According to r²SCAN, cubic Cr₄MoW (F-43m, No. 216) has a D(EF) with spin-orbit interaction of 1.32 per eV per atom.

According to PBE0, Cr2OSBr2 (Pmmn) (at 0.5 GPa) has a largest on-site spin moment of 2.788 Bohr magnetons.

At the r2SCAN+rVV10 level, triclinic GeTaWS₇ (P1, No. 1) shows a calculated band gap of 0.00 eV.

At the r²SCAN level, Cu2MnAl Heusler alloy (Fm-3m) shows a Cu 3d orbital occupancy per atom of 9.7, a centroid of the occupied Cu 3d PDOS (EF = 0) of -3.69 eV, a Mn 3d orbital occupancy per atom of 5.6, a centroid of the occupied Mn 3d PDOS (EF = 0) of -3.09 eV, an Al 3p orbital occupancy per atom of 3.0 and a centroid of the occupied Al 3p PDOS (EF = 0) of -3.69 eV.

At the r²SCAN level, tetragonal GaInSr₂ (P4/mmm, No. 123) shows an absorptive part of the interband relative permittivity at 3 eV of 5.1 and an absorptive part of the interband relative permittivity at 5 eV of 4.7.

According to GGA-PBEsol, trigonal Zn₂BeMgS₄ (P3m1, No. 156) has a min. optical phonon freq. at Γ (imag. as negative) of 56.27 1/cm, an average high-frequency dielectric constant of 5.372, a n_avg (long-wavelength limit, mean over directions) of 2.318 and an extraordinary minus ordinary refractive index of 0.022.

At the r2SCAN+rVV10 level, orthorhombic C₈H₁₂MnN₂O₄S (Pmc2₁, No. 26) shows a nearest-neighbour bond length d(N–H) of 1.02 angstrom, a nearest-neighbour bond length d(H–C) of 1.09 angstrom, a nearest-neighbour C–C distance of 1.39 angstrom, a nearest-neighbour bond length d(O–S) of 1.48 angstrom and a nearest-neighbour bond length d(Mn–O) of 2.14 angstrom.

According to r2SCAN+rVV10, Sn2TeSe3 (Pm) has a G of 17.9 GPa, a Young's modulus of 44.8 GPa, a Poisson's ratio of 0.26, a D_calc of 5.96 g/cm3, a bulk modulus (K) of 23.5 GPa and an A^U of 3.7.

At the r2SCAN+rVV10 level, orthorhombic BiLi₄K₂Sb (Pmm2, No. 25) shows a calculated band gap of 1.04 eV.

At the r2SCAN+rVV10 level, monoclinic NbKCsSe₂S (C2/m, No. 12) shows a nearest-neighbour bond length d(Nb–S) of 2.37 angstrom, a nearest-neighbour bond length d(Nb–Se) of 2.40 angstrom, a nearest-neighbour bond length d(K–Se) of 3.28 angstrom and a nearest-neighbour bond length d(Cs–Se) of 3.60 angstrom.

At the r²SCAN level, orthorhombic HfSr₂O₄ (Pbam, No. 55) shows a Pugh's ratio B/G of 1.94, a compressional wave velocity of 5.55 km/s, a transverse acoustic velocity of 3.07 km/s, an average sound velocity of 3.42 km/s, a θ_Debye of 415 K and a minimum lattice thermal conductivity κ_min of 1.1 W/(m K).

According to r²SCAN, a (0001) slab of hexagonal close-packed technetium (Tc-terminated, with Tc beneath) has an isotropic surface stress f (tensile positive) of 2.8 N/m.

At the r2SCAN with HSE06 band edges level, As on Si's site in H-type La2Si2O7 (P-1) (site 2i at 0.16 0.81 0.09, in the growth that favours it most) shows an E_form at the VBM (q = +1) of -2.54 eV, an E_form at the VBM (q = 0) of 1.90 eV, an E_form at the VBM (q = -1) of 4.88 eV, an E_form at the VBM (q = -2) of 10.59 eV and an E_form at the VBM (q = -3) of 15.21 eV.

According to r2SCAN+rVV10, trigonal germanium monophosphide (GeP) (P-3m1, No. 164) has a λ at the reflectance dip of 510 nm and a reflectivity at the dip of 51 %.

At the HSE level, monoclinic UPaNa₂Se₄ (P2/m, No. 10) shows a calculated band gap of 0.00 eV.

According to r²SCAN, tetragonal Mg₂BaGe₂ (I4/mmm, No. 139) has a ratio of absorption cross-section to particle volume for a small sphere suspended in water at wavelengths of 400 to 700 nm of 12 μm²/μm³ and a ratio of absorption cross-section to particle volume for a small sphere suspended in water at wavelengths of 700 to 1350 nm of 2.9 μm²/μm³.

According to r²SCAN, cubic RuScAu₂O₆ (Pn-3, No. 201) has a maximum local magnetic moment of 1.15 Bohr magnetons, a saturation magnetisation μ_0M_s of 0.20 T, a Fermi-level spin polarization magnitude of 100 % and a magnetic energy difference ΔE = E_other − EFM (lowest-energy other order) of 29 meV per magnetic atom.

According to r²SCAN, Er4Si2O7S3 (I41/amd) has a ΔHf of -3.19 eV atom⁻¹.

According to r2SCAN+rVV10, monoclinic AuSr₆P₂N (P2₁/c, No. 14) has a volume of 29.3 Å^3/atom.

At the r2SCAN+rVV10 level, C10H16ClN (P21) shows an electron mass parallel to the b-axis of 2.1 m0, an electron effective mass at 2° from the a axis of 2.3 m0 and an electron effective mass in a direction tilted 2 degrees from the perpendicular to the ab plane of 9.8 m0.

At the r²SCAN level, monoclinic Pr₃GeO₉P (P2₁/c, No. 14) shows a splitting of the top two valence bands of 0.00 eV.

At the r2SCAN+rVV10 with HSE06 band edges level, hexagonal Tb(10-11) on rhombohedral Ca₂PI(0001) (remark: this method failed a lab check: a barrier's change between two metals on one substrate; 4f levels left out) shows a Schottky barrier to the conduction band of 0.74 eV and a Schottky barrier to the valence band of 1.58 eV.

According to r²SCAN, tetragonal InIr₄La₂Sb₃ (P-4m2, No. 115) has a mean ε2 over 800–2500 nm (interband only, no Drude term) of 24.

At the r2SCAN+rVV10 shifted to the HSE06 gap level, Rb4OTe (Cmcm) shows a calculated E_onset − Eg of 0.18 eV, an E_onset (direct absorption, α = 10/μm) of 3.37 eV, an absorption coefficient at 589 nm from direct transitions of 0.00 per μm and a photovoltaic efficiency limit of a 0.5 μm film from direct optical transitions of 13.1 %.

At the r2SCAN+rVV10 with HSE06 band edges level, a fluorine-on-sulfur substitution in monoclinic Hf₂TeS₆ (C2/m, No. 12) (4i, frac. coords. 0.49 0 0.74, growth conditions minimizing the defect's E_form) (remark: further charges may be stable) shows an E_form at the VBM (q = +1) of -0.05 eV and an E_form at the VBM (q = -1) of 2.17 eV.

According to MACE-MPA-0 (machine-learned potential), TiW2TaCo8 (P3m1) has a bulk elastic modulus of 210 GPa.

Measurements on VCa3N3 (Cmcm) find a = 8.544, b = 10.38, c = 5.064 Å (diffraction, on the paper's own axes). At the GGA-PBEsol level, orthorhombic VCa₃N₃ (Cmcm, No. 63) shows a D_calc of 3.264 g/cm3, a mean nearest-neighbor separation of 2.066 angstrom, a unit-cell parameter a of 8.426 angstrom, a unit cell dimension b of 10.26 angstrom, a c-axis lattice parameter of 5.019 angstrom and an average of the 3 shortest interatomic distances from the V site of 1.799 angstrom.

According to r²SCAN, trigonal WV₂ (P-3m1, No. 164) has a unit-cell parameter a of 4.259 angstrom, a c-axis lattice parameter of 2.700 angstrom, a D_calc of 11.19 g/cm3 and a mean nearest-neighbor separation of 2.611 angstrom.

According to GGA-PBEsol, cubic Ir₂RuGe (Fm-3m, No. 225) has a ΔHf of 0.38 eV atom⁻¹.

At the r²SCAN level, tetragonal V₂TaSb (P4₂/mmc, No. 131) shows a principal component of the electric field gradient at the tantalum site of -5.13 ×10²¹ V/m², a tantalum electric field gradient (EFG) asymmetry parameter of 0.09, an absolute value of eQV_zz/h at the tantalum nucleus of 393 MHz, a highest NQR transition frequency for Ta of 84.2 MHz, a principal component of the electric field gradient at the vanadium site of -2.47 ×10²¹ V/m² and a vanadium electric field gradient (EFG) asymmetry parameter of 0.99.

At the r²SCAN level, orthorhombic AlGa₂In (Pmmm, No. 47) shows a Ga 4p orbital occupancy per atom of 1.9, a centroid of the occupied Ga 4p PDOS (EF = 0) of -3.89 eV, an Al 3p orbital occupancy per atom of 1.9 and a centroid of the occupied Al 3p PDOS (EF = 0) of -4.96 eV.

According to r²SCAN, RuSbTe (Pmn21) has an absorptive part of the interband relative permittivity at 3 eV of 21 and an absorptive part of the interband relative permittivity at 5 eV of 12.